Calculated properties

Q: What does DFT (r2SCAN) give for VSe (space group P63/mmc) (remark: not the ground state)?
A: The average volume per atom is 19 Å3/atom.
Experimentally, it has a volume of 16.59 Å³/atom (diffraction).

Task: estimate the DFT (r2SCAN) result for monoclinic NpCuO4 (space group P2_1/c).
Answer: average volume per atom 13 Å3/atom

Task: estimate the DFT (r2SCAN) result for LiTl2Np3O12 (space group R-3m).
Answer: average volume per atom 17 Å3/atom

Task: estimate the DFT (r2SCAN) result for NiAs-type NiTe.
Answer: average volume per atom 18 Å3/atom
When NiTe (P63/mmc) is measured, the volume is 18.15 Å³/atom (diffraction).

Task: estimate the r2SCAN+U result for orthorhombic Mn2Ba2O5 (space group Imma).
Answer: average volume per atom 15 Å3/atom

Task: estimate the DFT (r2SCAN) result for tetragonal Ga3Ru4Mo (space group I4/mmm).
Answer: average volume per atom 14 Å3/atom

Q: What does N12 give for monoclinic Sn2SiGe4C (space group Pm)?
A: The average volume per atom is 22 Å3/atom.

Task: estimate the MACE-MPA-0 (machine-learned potential) result for tetragonal Cu3Co4 (space group I4/mmm) (-1% axial strain in the [100] direction).
Answer: average volume per atom 11 Å3/atom

Task: estimate the WC result for tetragonal Cd4Sb2S (space group I4/mmm).
Answer: average volume per atom 27 Å3/atom

Task: estimate the optB88-vdW result for rhombohedral Al3PdZr2 (space group R-3m) (+1.5% axial strain in the [1-100] direction).
Answer: average volume per atom 18 Å3/atom

Q: What does DFT (r2SCAN) give for tetragonal Co8Hf (space group I4/mmm)?
A: The average volume per atom is 12 Å3/atom.

Task: estimate the DFT (r2SCAN) result for monoclinic WAl16Ga8In7O48 (space group C2).
Answer: average volume per atom 12 Å3/atom

Task: estimate the DFT (r2SCAN) result for rhombohedral Ag2Pt7Ba3 (space group R-3m).
Answer: average volume per atom 21 Å3/atom

Q: What does PET-OMat-S (machine-learned potential) give for orthorhombic BeSr2Sb2 (space group Cmc2_1)?
A: The average volume per atom is 32 Å3/atom.

Task: estimate the MACE-MPA-0 (machine-learned potential) result for tetragonal Sc2Pr2BaO7 (space group I4/mmm).
Answer: average volume per atom 15 Å3/atom

Task: estimate the DFT (PBEsol) result for tetragonal CoIrTi4 (space group P4/mmm).
Answer: average volume per atom 14 Å3/atom

Q: What does DFT (r2SCAN) give for trigonal In2Li7 (space group P-3m1)?
A: The average volume per atom is 18 Å3/atom.

Task: estimate the rev-vdW-DF2 result for monoclinic Mo3TiSSe7 (space group Cm).
Answer: average volume per atom 20 Å3/atom

Task: estimate the DFT (PBEsol) result for CrB-type ScSi (space group Cmcm) (P = 8 GPa).
Answer: average volume per atom 17 Å3/atom

Q: What does DFT (PBEsol) give for WMoIr2Co4 (space group Amm2) (+1% biaxial strain in the (001) plane)?
A: The average volume per atom is 12 Å3/atom.

Q: What does DFT (r2SCAN) give for IrRu2 (space group I4/mmm)?
A: The average volume per atom is 14 Å3/atom.

Q: What does DFT (PBEsol) give for tetragonal Al8Fe4Hf (space group I4/mmm) (P = 5 GPa)?
A: The average volume per atom is 13 Å3/atom.

Q: What does vdW-DF2 give for orthorhombic ZnGeN2 (space group Pna21)?
A: The average volume per atom is 13 Å3/atom.
Measurements on ZnGeN2 (Pna21) find a volume of 11.40 Å³/atom (diffraction).

Q: What does DFT (r2SCAN) give for orthorhombic Zn5Cu4La2 (space group Fmmm)?
A: The average volume per atom is 18 Å3/atom.

Task: estimate the DFT (r2SCAN) result for tetragonal PuPaGe2O8 (space group I-4m2).
Answer: average volume per atom 14 Å3/atom

Q: What does PET-OMat-S (machine-learned potential) give for Y3Ru2Zn4 (space group C2/m) (+3% biaxial strain in the (001) plane)?
A: The average volume per atom is 20 Å3/atom.

Task: estimate the hybrid DFT (HSE06) result for tetragonal ordered CaPbAs0.5P0.5 (space group P4mm).
Answer: average volume per atom 28 Å3/atom

Q: What does optB88-vdW give for tetragonal Au3GeBi2 (space group I4/mmm)?
A: The average volume per atom is 25 Å3/atom.

Task: estimate the DFT (r2SCAN) result for hexagonal Ir3SmB2 (space group P6/mmm).
Answer: average volume per atom 14 Å3/atom

Q: What does r2SCAN+rVV10 give for monoclinic C6H14N4O4S (space group C2/c)?
A: The average volume per atom is 8 Å3/atom.

Task: estimate the r2SCAN+rVV10 result for monoclinic C16H16 (space group P2_1/c).
Answer: average volume per atom 8 Å3/atom
In the lab, it shows a volume of 8.82 Å³/atom (296 K, diffraction).

Q: What does r2SCAN+rVV10 give for monoclinic Ba6Te3Se2S (space group C2/m)?
A: The average volume per atom is 39 Å3/atom.